First-principles data

HSE predicts that a (1 1 0) slab of YTi₂Co₃ intermetallic [P4/mmm] (8.4 Å film) (remark: doubtful: it includes the strain energy of another functional's geometry) has a surface formation energy of 1.85 J/m².

r²SCAN gives BaCr₄S₇ (barium chromium sulfide) [P2₁/c] a Bader partial charge averaged over Ba sites of 1.57 e, a Bader partial charge averaged over Cr sites of 1.39 e and a Bader partial charge averaged over S sites of -1.02 e.

r²SCAN+rVV10 with HSE06 band edges predicts that a film of P4̄m2 AlInAs₂(100) [zincblende (110)] on P6₃/mmc BN(0001) has a valence-band edge of AlInAs₂ above that of BN of 1.47 eV and a conduction-band edge of AlInAs₂ above that of BN of -2.65 eV.

r²SCAN gives Sc₂Ir₅GaB₂ (scandium iridium gallium boride) [P4/mbm] a Ga 4p orbital occupancy per atom of 2.4, a band center ε_4p − EF of occupied Ga states of -4.46 eV, a B 2p orbital occupancy per atom of 2.6 and a band center ε_2p − EF of occupied B states of -5.45 eV.

HSE predicts that silicon sesquitelluride (Si₂Te₃) [P3̄1m] has a calculated band gap with SOC of 0.00 eV. In experiments on Si2Te3 (P-31c), the band gap is 2.2 eV.

r²SCAN+U gives NiSn(BO3)2 [R-3] a modulus of elasticity in shear of 92.3 GPa, a Young's modulus of elasticity of 236 GPa, a Poisson ratio of 0.28, a volumetric mass density of 5.17 g/cm3, a bulk modulus of 170 GPa and a universal elastic anisotropy index of 0.68.

r²SCAN gives In₅GaSn₂ intermetallic [Pbam] a Re(ε) at 633 nm of -42 and an imaginary part of the dielectric function at 633 nm of 19.

r²SCAN gives LaPtGe (lanthanum platinum germanide) [I4₁md] a volumetric mass density of 9.754 g/cm3, an avg. NN distance rNN of 2.747 angstrom, an a of 4.294 angstrom, a c-axis lattice parameter of 15.02 angstrom and a mean Pt-site bond distance (CN = 3) of 2.491 angstrom. In the lab, it shows a = 4.266, c = 14.955 Å (powder XRD).